scandium osmium germanide (ScOsGe) (#189) was studied in DFT-r2SCAN (remark: metallic, and in good metals electrons carry most of the heat), where its Wiedemann–Franz electronic thermal conductivity at room temperature equals 7.9 W/(m K), its Pugh ratio (K/G) equals 1.79, its compressional wave velocity equals 5.43 km s⁻¹, its shear wave velocity equals 3.08 km s⁻¹, its average sound velocity equals 3.42 km s⁻¹, its Debye temperature TD equals 404 K and its theoretical minimum κL equals 1.0 W/(m K).
RuAgZn2 (P4/mmm) was studied in DFT-r2SCAN (remark: metallic, and in good metals electrons carry most of the heat), where its Wiedemann–Franz electronic thermal conductivity at room temperature equals 110 W/(m K), its Pugh ratio (K/G) equals 2.28, its compressional wave velocity equals 5.05 km s⁻¹, its shear wave velocity equals 2.66 km s⁻¹, its average sound velocity equals 2.97 km s⁻¹, its Debye temperature TD equals 365 K and its theoretical minimum κL equals 0.98 W/(m K).
Within DFT-r2SCAN, lanthanum rhodium gallium germanide (La2Rh4GaGe3) (#115) (remark: metallic, and in good metals electrons carry most of the heat) is found to have a Wiedemann–Franz electronic thermal conductivity at room temperature of 9.6 W/(m K), a Pugh ratio (K/G) of 3.47, a compressional wave velocity of 4.68 km s⁻¹, a shear wave velocity of 2.14 km s⁻¹, an average sound velocity of 2.41 km s⁻¹, a Debye temperature TD of 271 K and a theoretical minimum κL of 0.71 W/(m K).
As measured, VSi2 (P6222) has a transverse speed of sound of 5.535 km/s (ultrasonic) and a Debye temperature of 660 K (calorimetric, low-temperature specific heat). As measured, VSi2 (P6422) has a longitudinal speed of sound of 8.76 km/s (by ultrasonic measurement). Within DFT-r2SCAN, VSi2 (Fddd) (remark: metallic, and in good metals electrons carry most of the heat) is found to have a Wiedemann–Franz electronic thermal conductivity at room temperature of 29 W/(m K), a Pugh ratio (K/G) of 1.27, a compressional wave velocity of 8.94 km s⁻¹, a shear wave velocity of 5.55 km s⁻¹, an average sound velocity of 6.11 km s⁻¹, a Debye temperature TD of 784 K and a theoretical minimum κL of 2.1 W/(m K).
NbRh4Al5 intermetallic (#123) was studied in DFT-r2SCAN (remark: metallic, and in good metals electrons carry most of the heat), where its Wiedemann–Franz electronic thermal conductivity at room temperature equals 62 W/(m K), its Pugh ratio (K/G) equals 1.83, its compressional wave velocity equals 6.67 km s⁻¹, its shear wave velocity equals 3.75 km s⁻¹, its average sound velocity equals 4.17 km s⁻¹, its Debye temperature TD equals 517 K and its theoretical minimum κL equals 1.4 W/(m K).
NbCu intermetallic (#63) was studied in DFT-r2SCAN (remark: metallic, and in good metals electrons carry most of the heat), where its Wiedemann–Franz electronic thermal conductivity at room temperature equals 25 W/(m K), its Pugh ratio (K/G) equals 3.48, its compressional wave velocity equals 5.23 km s⁻¹, its shear wave velocity equals 2.38 km s⁻¹, its average sound velocity equals 2.69 km s⁻¹, its Debye temperature TD equals 326 K and its theoretical minimum κL equals 0.92 W/(m K).
strontium rhodium aluminum silicide (SrRhAl4Si2) (#123) was studied in DFT-r2SCAN (remark: metallic, and in good metals electrons carry most of the heat), where its Wiedemann–Franz electronic thermal conductivity at room temperature equals 27 W/(m K), its Pugh ratio (K/G) equals 1.61, its compressional wave velocity equals 6.60 km s⁻¹, its shear wave velocity equals 3.85 km s⁻¹, its average sound velocity equals 4.27 km s⁻¹, its Debye temperature TD equals 482 K and its theoretical minimum κL equals 1.1 W/(m K).
tantalum vanadium boride (Ta2VB2) (#127) was studied in DFT-r2SCAN (remark: metallic, and in good metals electrons carry most of the heat), where its Wiedemann–Franz electronic thermal conductivity at room temperature equals 77 W/(m K), its Pugh ratio (K/G) equals 1.32, its compressional wave velocity equals 6.70 km s⁻¹, its shear wave velocity equals 4.11 km s⁻¹, its average sound velocity equals 4.54 km s⁻¹, its Debye temperature TD equals 596 K and its theoretical minimum κL equals 1.6 W/(m K).
Within DFT-r2SCAN, Lu3BC3 (#63) (remark: metallic, and in good metals electrons carry most of the heat) is found to have a Wiedemann–Franz electronic thermal conductivity at room temperature of 16 W/(m K), a Pugh ratio (K/G) of 2.17, a compressional wave velocity of 4.64 km s⁻¹, a shear wave velocity of 2.48 km s⁻¹, an average sound velocity of 2.77 km s⁻¹, a Debye temperature TD of 344 K and a theoretical minimum κL of 0.93 W/(m K).
platinum silicide (Pt3Si) (#12) (at T = 300 K) was studied in DFT-r2SCAN (remark: metallic, and in good metals electrons carry most of the heat; the lattice part leaves out scattering by electrons, so may be too high), where its Wiedemann–Franz electronic thermal conductivity at room temperature equals 26 W/(m K), its lattice thermal conductivity (kL) equals 2.5 W/(m K), its isotopically pure κph equals 2.6 W/(m K), its phonon thermal conductivity κph in grains of size 100 nm equals 2.1 W/(m K), its phononic thermal diffusivity equals 0.98 mm²/s, its ρc_v equals 2.61 MJ/(m³ K) and its heat-capacity-weighted relative anharmonic linewidth (% of phonon frequency) equals 2.5.
Within DFT-r2SCAN, Hf4BN2 (#63) (remark: metallic, and in good metals electrons carry most of the heat) is found to have a Wiedemann–Franz electronic thermal conductivity at room temperature of 15 W/(m K), a Pugh ratio (K/G) of 1.68, a compressional wave velocity of 5.47 km s⁻¹, a shear wave velocity of 3.15 km s⁻¹, an average sound velocity of 3.50 km s⁻¹, a Debye temperature TD of 436 K and a theoretical minimum κL of 1.1 W/(m K).
Within DFT-r2SCAN, YPd5Al2 (I4/mmm) (remark: metallic, and in good metals electrons carry most of the heat) is found to have a Wiedemann–Franz electronic thermal conductivity at room temperature of 79 W/(m K), a Pugh ratio (K/G) of 2.32, a compressional wave velocity of 5.11 km s⁻¹, a shear wave velocity of 2.67 km s⁻¹, an average sound velocity of 2.99 km s⁻¹, a Debye temperature TD of 356 K and a theoretical minimum κL of 0.93 W/(m K).